Computed values

[DFT (r2SCAN)] Sc₆SiTe₅ (No. 12): formation energy = -1.3 eV/atom
[DFT-PBEsol] Nb₂SiS (No. 187): formation energy = -0.8 eV/atom
[r2SCAN+rVV10] Cs₂PaI₄Cl₂ (No. 12): energy above hull = 11 meV/atom, cohesive energy = 3.68 eV/atom, density = 4.75 g/cm³, formation energy with spin-orbit coupling = -1.801 eV/atom
[DFT (r2SCAN)] Ag₂AlAsS₄ (No. 1) (remark: signs depend on the cell's orientation): electrons' part of the Pockels coefficient (r22) = 3.75 pm/V, electrons' part of the Pockels coefficient (r52) = -2.45 pm/V, electrons' part of the Pockels coefficient (r63) = -2.54 pm/V, electrons' part of the Pockels coefficient (r41) = -2.26 pm/V, electrons' part of the Pockels coefficient (r62) = 0.88 pm/V, electrons' part of the Pockels coefficient (r23) = -0.77 pm/V
[DFT (r2SCAN)] ScMn3P2 (C2/m): states at the Fermi level = 0.40 per eV per atom
[DFT (r2SCAN)] (101)-oriented ZrFe₅P₃ surface (No. 62), ZrFe termination above Fe: work function = 4.0 eV
[r2SCAN+rVV10] PtSbS₄ (No. 12): calculated band gap with spin-orbit coupling = 0.00 eV
[DFT (r2SCAN)] SrAg4Au2 (Cmmm): absorption of a small sphere in water (400 to 700 nm) = 40 μm²/μm³, absorption of a small sphere in water (700 to 1350 nm) = 5.2 μm²/μm³
[DFT (r2SCAN)] (110)-oriented CsOH·2H₂O surface (No. 29), 2 H (out of OH₂) termination above O₂H₂ (out of O₂H₄), half a plane of H, 2 H (out of O₂H₄), O (out of OH₂) and OH: surface energy = 0.2 J/m2
[DFT (r2SCAN)] Zr₃GeO₈ (No. 121), hole trapped by its own lattice distortion: trapping energy = 0.42 eV, level above valence band = 1.36 eV, distortion energy = 0.94 eV, hopping barrier = 0.19 eV
[DFT (r2SCAN)] Ta₅Sb₄ (No. 87): electron phonon coupling lambda = 0.36, three lowest branches share of lambda = 23 %, superconducting temperature = 0.00 K, superconducting temperature anisotropic = 0.00 K, Sommerfeld coefficient with phonon enhancement = 12 mJ/(K² mol of formula units), states of both spins at Fermi level = 0.42 per eV per atom
[DFT (r2SCAN)] MnCu₆Al (No. 187): plasma frequency = 4.12 eV, rms Fermi velocity = 5.15 ×10⁵ m/s, resistivity times mean free path = 16.5 ×10⁻¹⁶ Ω m², lowest plasma frequency = 3.73 eV, highest plasma frequency = 4.30 eV, resistivity times mean free path along best axis = 15.5 ×10⁻¹⁶ Ω m²
[r2SCAN+rVV10 shifted to the HSE06 gap] Fr₂PCl₅ (No. 107): refractive index at 589 nm (across c) = 1.95, refractive index at 589 nm (along c) = 1.74
[DFT (r2SCAN)] Ta₂NbFe₈Ga (No. 156): nearest neighbours (Fe–Fe) = 2.37 Å, nearest neighbours (Fe–Ga) = 2.78 Å, nearest neighbours (Ta–Fe) = 2.78 Å, nearest neighbours (Nb–Fe) = 2.80 Å
[DFT (r2SCAN)] skutterudite RhSb₃: volume = 25 Å³/atom; vs measured: volume = 24.59 Å³/atom (diffraction)
[DFT (r2SCAN)] SmIr₂Si₂ (No. 139): absorption of a small sphere in water (400 to 700 nm) = 18 μm²/μm³, absorption of a small sphere in water (700 to 1350 nm) = 5.4 μm²/μm³
[PET-MAD-S 1.6 (machine-learned potential)] Li₂BaSiS₄ (No. 121): lowest optical phonon at the zone centre (negative if imaginary) = 96.70 cm⁻¹
[DFT-PBEsol] YNiSi (I41md), neutral Ni vacancy, 30-atom cell: density of states within about 0.4 eV of the Fermi level = 0.725 states/eV per atom
[DFT (r2SCAN)] VCrFeSi (No. 216): mean spins with what they induce (V) = 0.60 μB, mean spins with what they induce (Cr) = 1.08 μB, mean spins with what they induce (Fe) = 0.52 μB
[r2SCAN with spin–orbit coupling] PtGeO4 (C2/m), holes: Seebeck coefficient at 300 K (doping 1e+18 per cm³) = 721 μV/K, Seebeck coefficient at 300 K (doping 1e+19 per cm³) = 523 μV/K, Seebeck coefficient at 300 K (doping 1e+20 per cm³) = 326 μV/K, Seebeck coefficient at 300 K (doping 1e+21 per cm³) = 148 μV/K
[BEEF-vdW] AsF₃ (No. 40): calculated smallest direct gap = 5.736 eV
[M08-HX] RbMgCrBr₆ (No. 149): largest spin moment on one atom = 3.184 μB
[r2SCAN with HSE06 band edges] Ba5Ta4O15 (P-3m1), interstitial O: transition level above valence band (+4/+3) = 0.40 eV, transition level below conduction band (+4/+3) = 4.12 eV, transition level below conduction band (+3/+2) = 3.86 eV, transition level above valence band (+2/+1) = 1.02 eV, transition level below conduction band (+2/+1) = 3.51 eV
[r2SCAN with HSE06 band edges] aragonite CaCO3 (Pnma), Na on Ca's site (remark: further charges may be stable): transition level above valence band (0/-1) = 1.54 eV, transition level below conduction band (0/-1) = 4.67 eV